| Crystal | Symmetry | Case | lab value | Method | Remark | Highest-frequency Γ mode without LO–TO splitting [cm⁻¹] |
|---|---|---|---|---|---|---|
| Hg3ZnSTe3 | R3m, no. 160 | - | - | MACE-MPA-0 (machine-learned potential) | without LO-TO splitting | 228 |
| MoV2Ge | Ama2, no. 40 | - | - | PET-OMat-S (machine-learned potential) | without LO-TO splitting | 271 |
| MgCd2ZnTe4 | Amm2, no. 38 | - | - | PET-OMat-S (machine-learned potential) | without LO-TO splitting | 246 |
| In5AlAs3Bi3 | P3m1, no. 156 | [11-20] axis strained uniaxially by -1% | - | r2SCAN meta-GGA | without LO-TO splitting | 342 |
| Cd2Hg3STe4 | Cm, no. 8 | [010] axis strained uniaxially by -2.4% | - | r2SCAN meta-GGA | without LO-TO splitting | 255 |
| Cr2HfS4 | C2/m, no. 12 | - | - | r2SCAN meta-GGA | without LO-TO splitting | 360 |
| ZrSnO4 | P2_1/c, no. 14 | - | - | r2SCAN meta-GGA | without LO-TO splitting | 764 |
| SnSi11 | P-4m2, no. 115 | - | - | GFN1-xTB (tight binding) | without LO-TO splitting | 458 |
| CsRbSn2O3 | R-3m, no. 166 | - | - | DFT-LDA | without LO-TO splitting | 695 |
| BaHfAs2O8 | C2/m, no. 12 | - | - | SevenNet-l3i5+D3(BJ) (machine-learned potential) | without LO-TO splitting | 913 |
| Ca5Ta4O15 | P-3m1, no. 164 | - | - | r2SCAN meta-GGA | has imaginary modes; without LO-TO splitting | 943 |
| Ag2HgHfSTe3 | Cm | - | - | r2SCAN meta-GGA | without LO-TO splitting | 357 |
| SrBi2O4 | R-3m, no. 166 | [11-20] axis strained uniaxially by +3% | - | CHGNet 0.3.0+D3(BJ) (machine-learned potential) | without LO-TO splitting | 630 |
| Nb3Sc2Zn | P4/mmm | on the lattice of Zr3Sc2Zn | - | HSE06 hybrid DFT | without LO-TO splitting | 187 |
| RbK2ReO4 | I-4 | -0.8% biaxial strain in the (001) plane | - | DFT (PBEsol) | without LO-TO splitting | 856 |
| ScPtAg2 | P4/mmm, no. 123 | - | - | HSE06 hybrid DFT | without LO-TO splitting | 197 |
| L12 TiRh3 | - | [001] axis strained uniaxially by +1.5% | - | DFT (PBEsol) | without LO-TO splitting | 223 |
| Ga2Al2PAs3 | Fmm2 | -1.5% biaxial strain in the (001) plane | - | DFT (PBEsol) | without LO-TO splitting | 418 |
| In2PSb | Cm | - | - | DFT (PBEsol) | without LO-TO splitting | 308 |
| L21 TaCo2Al | - | -2.25% [110] uniaxial strain, lateral dimensions fixed | - | DFT (PBEsol) | without LO-TO splitting | 349 |
| TiPtCu4 | F-43m, no. 216 | sheared by +3% between the [110] and [001] axes | - | EAM (force field) | without LO-TO splitting | 410 |
| Hf3ZrO | Pm-3m, no. 221 | - | - | DFT-LDA | without LO-TO splitting | 481 |
| BaHgAsH | P4/nmm, no. 129 | -0.5% isotropic strain within the (001) plane | - | DFT (PBEsol) | without LO-TO splitting | 776 |
| CsGeS3 | P-1, no. 2 | - | - | PET-OMat-S (machine-learned potential) | without LO-TO splitting | 400 |
| Ca2SnMoO6 | P21/c | - | - | r2SCAN meta-GGA | without LO-TO splitting | 729 |
| BaPt2Li4 | I4/mmm | - | - | DFT (PBEsol) | without LO-TO splitting | 425 |
| Sc2Ti4C3 | C2/m, no. 12 | at the lattice parameters of Zr4Sc2C3 | - | r2SCAN meta-GGA | without LO-TO splitting | 524 |
| MgVO2 | Fd-3m, no. 227 | - | - | r²SCAN+U | without LO-TO splitting | 571 |
| 33R-SiC | - | -0.5% isotropic strain within the (11-20) plane | unstrained SiC (3-layer polytype, F-43m): highest zone-centre phonon 795 cm⁻¹ (Raman) | DFT (PBEsol) | without LO-TO splitting | 954 |
| NaCa4Ta3O12 | Im-3m, no. 229 | - | - | MACE-MPA-0 (machine-learned potential) | without LO-TO splitting | 870 |
| Ga6PAs2Sb3 | P3m1, no. 156 | - | - | PET-MAD-S 1.6 (machine-learned potential) | without LO-TO splitting | 353 |
| GeSi3 | P2/m | -1% biaxial strain in the (010) plane | Si0.75Ge0.25 (diamond-type random alloy, Fd-3m): highest zone-centre phonon 502 cm⁻¹ (film, 300 K, Raman scattering) | r2SCAN meta-GGA | without LO-TO splitting | 513 |